With DFT-PBEsol, we obtain for SnSi₃ (space group R3m) a bulk modulus of 74 GPa.
With DFT-r2SCAN, we obtain for ScZrTaB₆ (space group P6mm) a bulk modulus of 248 GPa.
Calculations on half-Heusler LuPdSb (space group F4̄3m) with DFT-PBEsol yield a bulk modulus of 104 GPa.
With DFT (LDA), we obtain for B2 LaTl a bulk modulus of 60 GPa.
Calculations on LaZrSe₂ (space group R3̄m) with DFT-r2SCAN yield a bulk modulus of 92 GPa.
Calculations on Al₂PSb (space group R3m) with PET-OMAD-S (machine-learned potential) yield a bulk modulus of 64 GPa.
Calculations on matlockite-type SrFI with PET-OMAD-S (machine-learned potential) yield a bulk modulus of 22 GPa.
With PET-OMAD-S (machine-learned potential), we obtain for anatase titanium(IV) oxide (space group I4₁/amd) (at 2.5 GPa) a bulk modulus of 199 GPa. In the lab, TiO2 (anatase, I41/amd) at ambient pressure shows a bulk modulus of 183 GPa.
Calculations on AlSb2O6 (space group P42/mnm) with DFT-r2SCAN yield a bulk modulus of 199 GPa.
With DFT-PBEsol, we obtain for KH (potassium hydride) (space group Fm3̄m) a bulk modulus of 15 GPa. Experimentally, it has a bulk modulus of 15.6 GPa (powder, high-pressure X-ray diffraction).
With PET-OMAD-S (machine-learned potential), we obtain for TaMoC2 (space group P-3m1) a bulk modulus of 320 GPa.
With DFT-r2SCAN, we obtain for MgTi₃C (space group Pm3̄m) a bulk modulus of 140 GPa.
Calculations on NaLi3Te2 (space group Pn-3m) with DFT-PBEsol yield a bulk modulus of 25 GPa.
With PET-OMAD-S (machine-learned potential), we obtain for Ga₂AlAs₃ (space group P3m1) a bulk modulus of 65 GPa.
With DFT-PBEsol, we obtain for PdAuSn₈ (space group C222) a bulk modulus of 65 GPa.
With DFT (LDA), we obtain for cubic cadmium(II) selenide (space group F4̄3m) a bulk modulus of 58 GPa. In the lab, CdSe (wurtzite, P63mc) shows a bulk modulus of 53 GPa.
Calculations on V₂Ga₅ (space group P4/mbm) with DFT-PBE yield a bulk modulus of 114 GPa.
With r2SCAN+rVV10, we obtain for CuAlGeSe4 (space group I-4) a bulk modulus of 46 GPa.
With DFT-PBEsol, we obtain for HfZrMo₂N₄ (space group P4/mmm) a bulk modulus of 310 GPa.
With DFT-r2SCAN, we obtain for Th₃O₄TeSe (space group I4mm) a bulk modulus of 81 GPa.
Calculations on YAl2Si2 (space group P-3m1) with PET-OMAD-S (machine-learned potential) yield a bulk modulus of 80 GPa.
With DFT-r2SCAN, we obtain for ScMgAg (space group P4/mmm) a bulk modulus of 65 GPa.
Calculations on LaIr2 (space group Fd-3m) with DFT-PBEsol yield a bulk modulus of 196 GPa.
With DFT-PBEsol, we obtain for CSi3 (space group P3m1) a bulk modulus of 109 GPa.
With DFT-PBEsol, we obtain for LaPd (space group Cmcm) a bulk modulus of 75 GPa.
With PET-OMAD-S (machine-learned potential), we obtain for HfSnS₄ (space group I4̄) a bulk modulus of 12 GPa.
With PBE+D3(BJ), we obtain for WMoSe₂S₂ (space group P6̄m2) (2 + 2 superlattice) a bulk modulus of 60 GPa.
Calculations on EuPtCd (space group Pnma) with DFT-r2SCAN yield a bulk modulus of 76 GPa.
Calculations on HfCo₂Si₂ (space group I4/mmm) with PET-OMAD-S (machine-learned potential) yield a bulk modulus of 189 GPa.
Calculations on RbK₃F₄ (space group Pm3̄m) with DFT-PBEsol yield a bulk modulus of 33 GPa.
With DFT-r2SCAN, we obtain for NaInSnO₄ (space group Pnma) a bulk modulus of 118 GPa.
With PET-OMat-S (machine-learned potential), we obtain for Ag₂CuTi (space group P3m1) a bulk modulus of 100 GPa.